Calculated properties

Calculations on tin dibromide (space group P-3m1) with vdW-DF-C09 yield a calculated smallest direct gap of 1.866 eV. As measured, SnBr2 (Pnma) has a band gap of 3.4 eV (powder, 300 K, diffuse reflectance). With N12, we obtain for Ca<sub>2</sub>AsH (space group P4/nmm) a calculated smallest direct gap of 1.190 eV. With PBEsol+SOC, we obtain for NaLuSe<sub>2</sub> (space group R-3m) a calculated smallest direct gap of 2.693 eV. Calculations on ScTlGeI<sub>6</sub> (space group P312) with HSE06 yield a calculated smallest direct gap of 3.135 eV. With LDA, we obtain for cotunnite (PbCl2) (space group Pnma) a calculated smallest direct gap of 3.795 eV. Experiment gives it a band gap of 4.88 eV (orthorhombic, 298 K). Calculations on helium (space group Im-3m) with HSEsol yield a calculated smallest direct gap of 21.08 eV. With HSE06, we obtain for YScO<sub>4</sub> (space group Cm) (+1% biaxial strain in the (001) plane) a calculated smallest direct gap of 5.575 eV, a harmonic average of the effective mass of holes over crystal directions of 1.756 m_0, a strain energy of 1.742 meV atom⁻¹ and a mean in-plane stress (negative in compression) of 2.667 GPa. With r2SCAN, we obtain for Mg<sub>5</sub>S<sub>2</sub>SeTe<sub>2</sub> (space group C2/m) a calculated smallest direct gap of 1.420 eV. With HSE06, we obtain for NaAgGa<sub>2</sub>Te<sub>4</sub> (space group I-4) (-2.25% biaxial strain in the (001) plane, other dimensions held) a calculated smallest direct gap of 1.788 eV, a strain energy of 8.450 meV atom⁻¹ and a mean in-plane stress (negative in compression) of -1.949 GPa. With HSEsol, we obtain for C<sub>18</sub>H<sub>14</sub>O<sub>2</sub>S<sub>2</sub> (space group P-1) (at 1 GPa) a calculated smallest direct gap of 1.552 eV and a harmonic average of the effective mass of holes over crystal directions of 1.431 m_0. With PBEsol, we obtain for NaKPdC<sub>2</sub> (space group P3m1) a calculated smallest direct gap of 1.044 eV. With HSE06, we obtain for Cs<sub>2</sub>TlAlCl<sub>6</sub> (space group Fm-3m) (+1.5% biaxial strain in the (111) plane) a calculated smallest direct gap of 5.250 eV, a harmonic average of the effective mass of holes over crystal directions of 1.244 m_0, a strain energy of 0.874 meV atom⁻¹ and a mean in-plane stress (negative in compression) of 0.342 GPa. With LDA, we obtain for Al<sub>4</sub>AsSb<sub>3</sub> (space group P3m1) a calculated smallest direct gap of 0.376 eV. With HSE06, we obtain for wurtsalt ZnZrN<sub>2</sub> a calculated smallest direct gap of 3.958 eV, a harmonic average of the effective mass of holes over crystal directions of 0.457 m_0, a modulus of rigidity (Hill average) of 91.87 GPa, a polycrystalline Young's modulus (Hill) of 238.2 GPa, a second-order elastic constant C<sub>11</sub> of 372.5 GPa and a second-order elastic constant C<sub>12</sub> of 138.8 GPa. Calculations on CaMn<sub>2</sub>Bi<sub>2</sub> (space group I4/mmm) (at 0.5 GPa) with HSE06 yield a calculated smallest direct gap of 0.973 eV and a highest spin moment of any atom of 4.338 Bohr magnetons. In experiments on CaMn2Bi2 (trigonal CaAl2Si2-type, P-3m1) at ambient pressure, the ordered moment is 3.85 μB (for Mn, neutron diffraction). With HSEsol, we obtain for InGa<sub>2</sub>AlSb<sub>4</sub> (space group P3m1) a calculated smallest direct gap of 0.519 eV. Calculations on Pb<sub>3</sub>SnSe<sub>4</sub> (space group C2/m) with PBE0 yield a calculated smallest direct gap of 0.970 eV. With OFR2, we obtain for Zn5S2Se3 (space group Imm2) a calculated smallest direct gap of 1.658 eV. When ZnS0.4Se0.6 (alloy, F-43m) is measured, the band gap is 2.83 eV (film, optical transmittance). Calculations on Ga<sub>2</sub>AlP<sub>2</sub>Sb (space group Cm) with TASK yield a calculated smallest direct gap of 1.650 eV. Calculations on the (010) surface of LiC2HO2 (space group P-1) (14.1 Å film) with N12 yield a calculated smallest direct gap of 3.138 eV. With HSE06, we obtain for Ag2GeSSe2 (space group Cmc21) a calculated smallest direct gap of 1.333 eV. With mBEEF, we obtain for stishovite (silicon(IV) oxide) (space group P4<sub>2</sub>/mnm) (-1% uniaxial strain along [100]) a calculated smallest direct gap of 6.653 eV. Experiment gives unstrained SiO2 (P42/mnm) an optical gap of 8.75 eV (single crystal, 290 K, optical absorption threshold). With HSE06+D3(BJ), we obtain for SrSb4O6Br2 (space group I4/mmm) a calculated smallest direct gap of 1.669 eV and a harmonic average of the effective mass of holes over crystal directions of 0.964 m_0. With HSE06, we obtain for InAl<sub>7</sub>As<sub>7</sub>Bi (space group Cm) a calculated smallest direct gap of 1.446 eV. With LDA, we obtain for Cs2RbAlF6 (space group R-3) (on the lattice of Cs2RbRhF6) a calculated smallest direct gap of 6.096 eV. Calculations on Li<sub>5</sub>SbO<sub>5</sub> (space group C2/m) (on the lattice of Li5BiO5) with HSE06 yield a calculated smallest direct gap of 4.777 eV. Calculations on HP3-silicon(IV) sulfide (+3.38% shear strain between [110] and [001]) with WC yield a calculated smallest direct gap of 3.202 eV. With MN15, we obtain for Na<sub>2</sub>AcLuSe<sub>4</sub> (space group P2/m) (remark: doubtful: the cell isn't fully relaxed) a calculated smallest direct gap of 4.120 eV. Calculations on Ga<sub>2</sub>AlAs<sub>3</sub> (space group I-4m2) (on the lattice of Ga2AlP3) with GLLB-SC yield a calculated smallest direct gap of 2.310 eV. Calculations on In<sub>5</sub>P<sub>3</sub>AsSb (space group Cm) (+2.25% biaxial strain in the (001) plane) with r2SCAN yield a calculated smallest direct gap of 0.256 eV. Calculations on tetragonal zircon bismuth vanadium tetraoxide (space group I4<sub>1</sub>/amd) with HSE06 yield a calculated smallest direct gap of 3.746 eV. With rVV10, we obtain for SnGeSTe (space group Pm) a calculated smallest direct gap of 0.675 eV.